Values from experiment

- BaLiB3S6 (Cc, 44 atoms per cell, diffraction): cell volume (lab-measured) 968 Å³
- Pd3In7 (Ru3Sn7 type, Im-3m, 40 atoms per cell, grown from In flux, powder XRD): cell volume (lab-measured) 838 Å³
- NpAsSe (ZrSiS type, P4/nmm, 6 atoms per cell): cell volume (lab-measured) 135 Å³
- GdCo3 (rhombohedral, R-3m, hexagonal axes, 36 atoms per cell): cell volume (lab-measured) 539 Å³
- Rb2Ga2P2S9 (Pmn21, Z = 2, 293 K, diffraction): cell volume (lab-measured) 818 Å³
- KNdW2O8 (C2/m, 48 atoms per cell, diffraction): cell volume (lab-measured) 668 Å³
- MgB2 (P6/mmm, 3 atoms per cell, powder XRD): cell volume (lab-measured) 29 Å³
- HfCr2 (P63/mmc, Z = 4, polycrystal, powder X-ray diffraction): cell volume (lab-measured) 182 Å³
- Sr4CN4 (Pnma, Z = 4, 150 K, diffraction): cell volume (lab-measured) 674 Å³
- YCd (Pm-3m, Z = 1, diffraction): cell volume (lab-measured) 51 Å³
- HfSb (FeSi type (B20), P213, Z = 4): cell volume (lab-measured) 175 Å³
- ScAl3 (Cu3Au type, Pm-3m, 4 atoms per cell): cell volume (lab-measured) 69 Å³
- H16C6BrN (P31c, Z = 2, 90 K, diffraction): cell volume (lab-measured) 442 Å³
- Cd4SiS6 (Cc, 44 atoms per cell, diffraction): cell volume (lab-measured) 1000 Å³
- KBrF4 (I4/mcm, 24 atoms per cell, diffraction): cell volume (lab-measured) 423 Å³
- LaN (NaCl type, Fm-3m, Z = 4): cell volume (lab-measured) 148 Å³
- BaTiO3 (R3m, hexagonal axes, Z = 3, diffraction): cell volume (lab-measured) 193 Å³
- LiAg (CsCl type (B2), Pm-3m, 2 atoms per cell, at 49.88 at.% Li, X-ray diffraction): cell volume (lab-measured) 32 Å³
- Ag2S (γ (high-temperature fcc), Fm-3m, Z = 4, 923 K, refined composition Ag-deficient, about Ag1.7S, high-temperature XRD): cell volume (lab-measured) 248 Å³
- Ga2CuCl8 (P21/c, 22 atoms per cell, diffraction): cell volume (lab-measured) 593 Å³
- Ca5Si2SO12 (Pnma, 80 atoms per cell, diffraction): cell volume (lab-measured) 1080 Å³
- Ho6FeBi2 (P-62m, 9 atoms per cell, diffraction): cell volume (lab-measured) 243 Å³
- Al2Co3Si3O12 (Ia-3d, 160 atoms per cell, diffraction): cell volume (lab-measured) 1500 Å³
- BaNi2As2 (I4/mmm, 10 atoms per cell, powder XRD): cell volume (lab-measured) 200 Å³